Computed values

Formula & Space group & System & Method & Result & lab value \\
\hline
double perovskite Ba2CdWO6 & - & - & DFT-HSE06 & lowest zone-centre optic mode frequency (negative when imaginary) -83.17 1/cm & - \\
MoPt2-type VPt$_{2}$ & Immm & +2% biaxial strain in the (001) plane, other dimensions held & DFT-PBEsol & lowest zone-centre optic mode frequency (negative when imaginary) 100.2 1/cm & - \\
PbZn3Se4 & P-43m & - & DFT-r2SCAN & lowest zone-centre optic mode frequency (negative when imaginary) 44.59 1/cm & - \\
wurtzite BeTe & - & - & DFT-PBEsol & lowest zone-centre optic mode frequency (negative when imaginary) 65.27 1/cm; average κ$_{L}$ at 300 K 68.52 W/m·K; in-plane (⊥ c) lattice thermal conductivity at 300 K 69.68 W/m·K; c-axis phonon thermal conductivity κ$_{ph}$ at T = 300 K 66.21 W/m·K; average lattice thermal conductivity of the isotopically pure crystal at 300 K 133.5 W/m·K & - \\
BaY$_{2}$O$_{4}$ & Fd-3m & +1.5% biaxial strain in the (110) plane & DFT-r2SCAN & lowest zone-centre optic mode frequency (negative when imaginary) 106.1 1/cm; average κ$_{L}$ at 300 K 7.838 W/m·K; average lattice thermal conductivity of the isotopically pure crystal at 300 K 7.853 W/m·K & unstrained BaY2O4 (Pnma): thermal conductivity = 3.9 W/(m K) (polycrystal, 88% dense, 298 K, laser flash with Neumann-Kopp heat capacity) \\
Mn2B & I4/mcm & +2% biaxial strain in the (100) plane, other dimensions held & DFT-PBEsol & lowest zone-centre optic mode frequency (negative when imaginary) 217.2 1/cm & - \\
H$_{4}$SnNCl$_{3}$ & R3 & at 4.5 GPa & r²SCAN+D3(BJ) & lowest zone-centre optic mode frequency (negative when imaginary) 35.79 1/cm & - \\
CaCrMnP$_{2}$ & I-4m2 & -1.5% biaxial strain in the (100) plane & DFT-PBEsol & lowest zone-centre optic mode frequency (negative when imaginary) 205.2 1/cm & - \\